Sr2Zr7O16 (space group R-3)
functional: HSE06
electronic permittivity: 4.19
refractive index: 2.05
birefringence: 0.038
reflectance below the gap: 0.118
electronic polarisability: 39.2 Å³ per formula unit

AuLaOSe (space group Cmme)
functional: r2SCAN
electronic permittivity: 7.75
ionic permittivity: 10.3
refractive index: 2.78
birefringence: 0.357
reflectance below the gap: 0.222
electronic polarisability: 13.7 Å³ per formula unit

Ba6TeSe5 (space group C2/m)
functional: HSE06
electronic permittivity: 4.78
refractive index: 2.19
birefringence: 0.005
reflectance below the gap: 0.139
electronic polarisability: 59.5 Å³ per formula unit

RuAl2 (space group Fddd)
functional: HSE06
electronic permittivity: 17.9
refractive index: 4.23
birefringence: 0.551
reflectance below the gap: 0.382
electronic polarisability: 8.36 Å³ per formula unit

PtNiLa2O6 (space group C2/m)
functional: HSE06
electronic permittivity: 5.38
refractive index: 2.32
birefringence: 0.064
reflectance below the gap: 0.158
electronic polarisability: 17.6 Å³ per formula unit

PbBPO5 (space group P3121)
functional: r2SCAN
remark: has imaginary modes
electronic permittivity: 3.44
refractive index: 1.85
birefringence: 0.037
reflectance below the gap: 0.089
electronic polarisability: 10.2 Å³ per formula unit
highest polar longitudinal frequency: 1225 cm-1

GaMnLa2O6 (space group P2_1/c)
functional: HSE06
electronic permittivity: 4.73
refractive index: 2.17
birefringence: 0.132
reflectance below the gap: 0.137
electronic polarisability: 16.0 Å³ per formula unit

dibismuth trisulfate (space group R-3c)
functional: HSE06
electronic permittivity: 2.73
refractive index: 1.65
birefringence: 0.031
reflectance below the gap: 0.060
electronic polarisability: 25.8 Å³ per formula unit

C5H5N2NaO4 (space group P-1)
functional: HSE06
electronic permittivity: 2.83
refractive index: 1.68
birefringence: 0.504
reflectance below the gap: 0.065
electronic polarisability: 15.7 Å³ per formula unit

AgCdInS3 (space group Cm)
functional: HSE06
electronic permittivity: 5.68
refractive index: 2.38
birefringence: 0.017
reflectance below the gap: 0.167
electronic polarisability: 21.4 Å³ per formula unit

CdBeGe2P4 (space group I-4)
functional: r2SCAN
electronic permittivity: 10.4
ionic permittivity: 1.75
refractive index: 3.22
birefringence: 0.063
reflectance below the gap: 0.277
electronic polarisability: 28.8 Å³ per formula unit

SrZrGeO5 (space group C2/c)
functional: HSE06
electronic permittivity: 3.42
refractive index: 1.85
birefringence: 0.074
reflectance below the gap: 0.089
electronic polarisability: 12.1 Å³ per formula unit

InAlP2 (space group I-42d)
functional: HSE06
electronic permittivity: 8.11
refractive index: 2.85
birefringence: 0.032
reflectance below the gap: 0.231
electronic polarisability: 15.4 Å³ per formula unit
experimental value: InAlP2 (alloy, F-43m): refractive index 2.9251 (film, at 1735.21 nm, spectroscopic ellipsometry at 1.735 µm)

Fe2Rb8O7 (space group P2_1/c)
functional: HSE06
electronic permittivity: 2.97
refractive index: 1.72
birefringence: 0.014
reflectance below the gap: 0.070
electronic polarisability: 34.7 Å³ per formula unit

NbCa7Si2N9 (space group P2_1/m)
functional: HSE06
electronic permittivity: 4.93
refractive index: 2.22
birefringence: 0.077
reflectance below the gap: 0.144
electronic polarisability: 36.1 Å³ per formula unit

Fe4B6O13 (space group Cc)
functional: HSE06, on the structure from r²SCAN+U
electronic permittivity: 2.91

ZrY3O6 (space group R-3)
functional: HSE06
electronic permittivity: 6.07
refractive index: 2.46
birefringence: 0.912
reflectance below the gap: 0.178
electronic polarisability: 21.7 Å³ per formula unit

TaMo2O8 (space group Cm)
functional: HSE06
electronic permittivity: 4.09
refractive index: 2.02
birefringence: 0.213
reflectance below the gap: 0.114
electronic polarisability: 21.4 Å³ per formula unit

Ga3Ru (space group P4_2/mnm)
functional: r2SCAN
electronic permittivity: 17.8
ionic permittivity: 16.4
refractive index: 4.22
birefringence: 0.128
reflectance below the gap: 0.381
electronic polarisability: 14.2 Å³ per formula unit

Y3ONS2 (space group C2/m)
functional: r2SCAN
electronic permittivity: 5.46
ionic permittivity: 8.58
refractive index: 2.34
birefringence: 0.059
reflectance below the gap: 0.161
electronic polarisability: 19.4 Å³ per formula unit

AgGeIrO6 (space group C2/c)
functional: HSE06
electronic permittivity: 9.68
refractive index: 3.11
birefringence: 0.260
reflectance below the gap: 0.264
electronic polarisability: 18.4 Å³ per formula unit

CdBiSe2I (space group C2/m)
functional: HSE06
electronic permittivity: 9.09
refractive index: 3.01
birefringence: 0.478
reflectance below the gap: 0.252
electronic polarisability: 25.4 Å³ per formula unit

ilmenite-type zinc metasilicate (space group R-3)
functional: r2SCAN
electronic permittivity: 3.54
ionic permittivity: 8.92
refractive index: 1.88
birefringence: 0.025
reflectance below the gap: 0.094
electronic polarisability: 4.90 Å³ per formula unit
experimental value: ZnSiO3 (amorphous): refractive index 1.65 (at 589 nm)

calcium magnesium diphosphate (space group P-1)
functional: r2SCAN
electronic permittivity: 2.68
ionic permittivity: 5.54
refractive index: 1.64
birefringence: 0.025
reflectance below the gap: 0.059
electronic polarisability: 10.8 Å³ per formula unit

GaPt2Hf2Sb (space group I-42d)
functional: HSE06
electronic permittivity: 14.5
refractive index: 3.81
birefringence: 0.008
reflectance below the gap: 0.342
electronic polarisability: 23.9 Å³ per formula unit

IrSiTe (space group P2_1/c)
functional: r2SCAN
electronic permittivity: 16.6
ionic permittivity: 5.57
refractive index: 4.07
birefringence: 0.348
reflectance below the gap: 0.367
electronic polarisability: 11.7 Å³ per formula unit

MoLuO4 (space group C2/c)
functional: PBEsol+U
electronic permittivity: 5.58
ionic permittivity: 14.8
refractive index: 2.36
birefringence: 0.197
reflectance below the gap: 0.164
electronic polarisability: 10.0 Å³ per formula unit

GaMoO4 (space group I41md)
functional: HSE06, on the structure from r²SCAN+U
electronic permittivity: 5.30

CdBeTe2 (space group Pmn21)
functional: HSE06
electronic permittivity: 7.10
refractive index: 2.66
birefringence: 0.098
reflectance below the gap: 0.206
electronic polarisability: 17.8 Å³ per formula unit

ZnMnO5As (space group Pnma)
functional: HSE06
electronic permittivity: 3.59
refractive index: 1.89
birefringence: 0.270
reflectance below the gap: 0.095
electronic polarisability: 11.2 Å³ per formula unit

MgCu2F6 (space group Pnnm)
functional: HSE06
electronic permittivity: 2.21
refractive index: 1.49
birefringence: 0.062
reflectance below the gap: 0.038
electronic polarisability: 7.33 Å³ per formula unit

ZnSrTeO5 (space group C2/c)
functional: HSE06
electronic permittivity: 3.40
refractive index: 1.84
birefringence: 0.045
reflectance below the gap: 0.088
electronic polarisability: 11.5 Å³ per formula unit